Calculated properties

When Ca1 Ra4 Se5 [R-3m] is calculated with r2SCAN+rVV10, the heat of formation is -2.23 eV atom⁻¹.
We ran r2SCAN+rVV10 on a trigonal CaZn2P2(10-11)/orthorhombic antimony selenide (100) stack and found that its work of separation is 0.360 J/m2, its minimum interfacial distance is 2.54 Å and its potential step due to the interface dipole is -0.192 eV.
We ran r²SCAN on Ag2GeS3 [Cmc21] and found that its energy offset between the first and second valence bands is 0.15 eV.
When RaAl4S7 [Pmn21] is calculated with r²SCAN, the Ra-projected mean phonon frequency is 43 1/cm, the Al-projected mean phonon frequency is 334 1/cm and the S-projected mean phonon frequency is 249 1/cm.
When mobile holes (h⁺) in zinc diselenite [Pbcn] is calculated with HSE06 + SOC, the thermopower S with 1e+18 carriers/cm³ at 900 K is 689 μV K⁻¹, the thermopower S with 1e+19 carriers/cm³ at 900 K is 491 μV K⁻¹, the thermopower S with 1e+20 carriers/cm³ at 900 K is 296 μV K⁻¹ and the thermopower S with 1e+21 carriers/cm³ at 900 K is 118 μV K⁻¹.
We ran HSE on Cu2 Ge1 S2 Te2 Zn1 [Pmn21] and found that its theoretical electronic band gap is 1.41 eV.
We ran r²SCAN on Ca4 N2 Sn3 Sr3 [Cmmm] and found that its fraction of incident sunlight absorbed by an opaque specimen is 62 %, its light transmittance τ_v of a 10 nm layer is 36 %, its hyperbolic spectral bandwidth Δ(ħω) is 0.00 eV and its avg. Im ε_inter for λ from 800 to 2500 nm is 6.7.
We ran r2SCAN + SOC on Sr2CeS4 [Pbam] and found that its energy separation of the spin-split valence bands is 0.00 meV, its linear spin-splitting coefficient for holes is 0.00 eV Å, its conduction-band spin splitting is 0.00 meV and its spin-splitting coefficient α_CB is 0.00 eV Å.
We ran r2SCAN+rVV10 on C9H9F3N2O3S [P21] and found that its Bader volume averaged over C sites is 6.9 Å³, its Bader volume averaged over H sites is 5.1 Å³, its Bader volume averaged over O sites is 17.1 Å³, its Bader volume averaged over N sites is 12.3 Å³, its Bader volume averaged over S sites is 26.4 Å³ and its Bader volume averaged over F sites is 14.6 Å³.
We ran r2SCAN+rVV10 on rocksalt titanium monocarbide (uniaxial strain ε = +1.5% along [001]) and found that its volume per atom is 10.2 Å^3/atom. In experiments on unstrained TiC (Fm-3m), the volume is 10.13 Å³/atom (diffraction).
When Co5 Cr3 [Cmmm] is calculated with r²SCAN, the net spin moment is 0.57 Bohr magnetons per atom.
When LaInSi [P63/mmc] is calculated with MVS, the theoretical electronic band gap is 0.00 eV.
We ran r2SCAN with HSE06 band edges on an O-on-F antisite (O(F)) in F1 O2 Sb1 [Cc] (remark: further charges may be stable) and found that its zero-phonon line for electron capture in charge state 0 is 1.70 eV.
We ran r²SCAN on EuMgPb2 [P4/mmm] and found that its number of electrons in occupied 5d states per Eu atom is 2.0, its occupied Eu 5d band center relative to the Fermi level is -2.64 eV, its number of electrons in occupied 4f states per Eu atom is 6.8, its occupied Eu 4f band center relative to the Fermi level is -0.51 eV, its number of electrons in occupied 6s states per Pb atom is 1.6 and its occupied Pb 6s band center relative to the Fermi level is -8.56 eV.
We ran r²SCAN on C3 Se2 Y6 [C2/m] and found that its net spin moment is 0.09 Bohr magnetons per atom.
We ran r2SCAN + SOC on conduction-band electrons in Bi1 La1 O4 [P21/c] and found that its thermopower S with 1e+18 carriers/cm³ at 600 K is -526 μV K⁻¹, its thermopower S with 1e+19 carriers/cm³ at 600 K is -331 μV K⁻¹, its thermopower S with 1e+20 carriers/cm³ at 600 K is -155 μV K⁻¹ and its thermopower S with 1e+21 carriers/cm³ at 600 K is -56 μV K⁻¹.
We ran r²SCAN on Ni1 Pd1 Y6 [Pmc21] and found that its theoretical electronic band gap is 0.00 eV.
We ran GGA-PBEsol on Cd1 S1 Te5 Zn5 [Cm] and found that its heat of formation is -0.43 eV atom⁻¹.
When Hf1 Mo1 Si4 (110) [P4/mmm] (film thickness 4.5 Å) is calculated with r²SCAN, the DOS near E_F (about ±0.2 eV) is 0.569 states/eV per atom.
We ran r2SCAN+U on defect pyrochlore RbFe2F6 and found that its number of electrons in occupied 4p states per Rb atom is 6.0, its centroid of the occupied Rb 4p PDOS (E_VBM = 0) is -10.27 eV, its number of electrons in occupied 3d states per Fe atom is 5.8, its centroid of the occupied Fe 3d PDOS (E_VBM = 0) is -5.47 eV, its number of electrons in occupied 2p states per F atom is 5.7 and its centroid of the occupied F 2p PDOS (E_VBM = 0) is -5.18 eV.
We ran r²SCAN on V2B2C [R-3m] and found that its crystal density is 5.41 g cm⁻³, its E_compound − E_competing phases is 103 meV per atom, its cohesive energy is 6.50 eV atom⁻¹ and its Fermi-level density of states is 0.48 per eV per atom.
We ran r2SCAN+rVV10 on amorphous Mg0.5Si0.5O1.19N0.21 (remark: a learned potential made the glass) and found that its mass per unit volume is 2.847 g cm⁻³, its Young's modulus of elasticity is 115 GPa, its average cation CN is 4.41, its mean nearest-neighbour bond distance is 1.869 Å and its energy of formation from the elements is -2.70 eV atom⁻¹.
We ran r²SCAN on Al1 Ba1 Mg1 Pd1 [R3m] and found that its magnitude of the Mg quadrupole coupling constant is 13.5 MHz, its highest Mg NQR frequency is 4.05 MHz, its Pd-site V_zz is 3.79 ×10²¹ V/m², its η_Q(Pd) is 0.00, its magnitude of the Pd quadrupole coupling constant is 60.5 MHz and its highest Pd NQR frequency is 18.2 MHz.
When an O-on-F antisite (O(F)) in Ba2 F4 O3 W1 [Cc] (Wyck. 4a, frac. coords. 0.19 0.08 0.89, most defect-favoring growth limit) is calculated with r2SCAN with HSE06 band edges, the E_form at the VBM (q = 0) is 1.99 eV and the E_form at the VBM (q = -1) is 4.07 eV.
When SrIn7 [Fm-3m] is calculated with r²SCAN, the volume-normalized absorption cross section of a small nanosphere in water (400–700 nm) is 6.8 μm²/μm³ and the volume-normalized absorption cross section of a small nanosphere in water (700–1350 nm) is 1.5 μm²/μm³.
We ran r2SCAN+rVV10 on a tetragonal iron trigallide (001)/cubic silicon(100) stack and found that its work of separation is 2.49 J/m2, its minimum interfacial distance is 2.18 Å and its potential step due to the interface dipole is -0.629 eV.
When Cs1 Cu2 I8 Tc1 [C2/m] is calculated with r2SCAN+U+rVV10, the average Bader charge of Cs is 0.85 e, the average Bader charge of Cu is 0.39 e, the average Bader charge of Tc is 0.98 e and the average Bader charge of I is -0.32 e.
We ran r²SCAN on a dilute Pt solute in TaNb8 [I4/mmm] and found that its platinum heat of solution is -2.05 eV, its Pt dissolution enthalpy under solute-saturated conditions is -0.04 eV and its Pt impurity relaxation volume Ω_rel is -4.8 Å³.
When Cu2 S1 Si1 Te3 Zn1 [P1] is calculated with r2SCAN+rVV10, the theoretical electronic band gap is 0.88 eV.
We ran r2SCAN+rVV10 with HSE06 band edges on molybdenum(110)/Hf-terminated strontium hafnate (010) and found that its n-type Schottky barrier is 1.91 eV.
When a rock-salt indium monotelluride (111)/rhombohedral B13C2(0001) stack is calculated with r2SCAN+rVV10, the work of separation is 1.87 J/m2, the minimum interfacial distance is 2.24 Å and the contact potential difference is -1.01 eV.
When amorphous Ge7Sb24Se69 (at.%) is calculated with r2SCAN+rVV10 (remark: a learned potential made the glass), the mass per unit volume is 4.932 g cm⁻³, the Young's modulus of elasticity is 19.515 GPa, the average number of nearest neighbors per atom is 2.450, the mean nearest-neighbour bond distance is 2.548 Å and the energy of formation from the elements is -0.137 eV atom⁻¹.